Compound  Space group  Functional  Volume [Å³/atom]  experiment
RhCo  R-3m, #166  PBEsol  12.2  -
Fe3Ir4Be  P-3m1, #164  r2SCAN  12.8  -
Ca2CuH5  I4mm, #107  r2SCAN  10.6  -
ThBeGe  P6_3/mmc, #194  r2SCAN  19.6  -
α-Al  -  SevenNet-0 (machine-learned potential)  16.5  volume 16.60 Å³/atom (diffraction)
HfSiC2  P6_3mc, #186  PBEsol  12.9  -
galena (PbS)  -  r2SCAN  26.6  volume 26.06 Å³/atom (250 K, diffraction)
TaIO5  Pma2, #28  r2SCAN  14.4  -
KLaFeO4  P4/nmm, #129  r2SCAN+U  13.9  -
LiFe3O5  P2_1, #4  PBE  13.5  -
NiSi4  R-3m, #166  r2SCAN  16.6  -
Li2AuSn  F-43m, #216  TPSS  17.2  volume 16.68 Å³/atom (diffraction)
KHBr2  P4/mbm  r2SCAN+rVV10  27.2  -
Hf2TcIr  P4/mmm, #123  r2SCAN  17.2  -
Sr3CaN2I2  Cm, #8  r2SCAN  26.0  -
PbReO4Cl  Pmn2_1, #31  r2SCAN  17.4  volume 17.10 Å³/atom (173 K, diffraction)
Sc3B2N4  Immm  r2SCAN  10.0  -
RbK3Br4  Pm-3m, #221  PBE  39.2  -
YP3O9  P-6c2, #188  r2SCAN  17.1  YP3O9 (P21/m): volume 14.33 Å³/atom (diffraction)
CrAu3  Pm-3m, #221  PBE  17.4  -
BaPa2O6  P-62m, #189  r2SCAN  13.5  -
TlAg2Te2  I4/mmm  r2SCAN  28.3  -
orthorhombic PdSe2  Pbca, #61  r2SCAN+rVV10  21.9  volume 21.20 Å³/atom (diffraction)
L12 ScAl3  -  PET-MAD-S 1.6 (machine-learned potential)  17.2  -
Ba3CrS5  P6_3/mcm, #193  r2SCAN  24.9  -
B1 AgBr  -  PBE  24.9  volume 24.07 Å³/atom (diffraction)
NaCrPO4  Fdd2, #43  r2SCAN+U  11.4  -
Pa2PbC  P6_3/mmc, #194  r2SCAN  21.6  -
KTcCl4  Cm, #8  r2SCAN  26.8  -
KZnP  P-6m2, #187  SCAN  24.0  KZnP (P63/mmc): volume 24.48 Å³/atom (diffraction)
LiYCl2  P6_3/mmc, #194  r2SCAN+rVV10  19.3  -
CdHgS2  R3m, #160  PET-OMAD-S (machine-learned potential)  25.0  -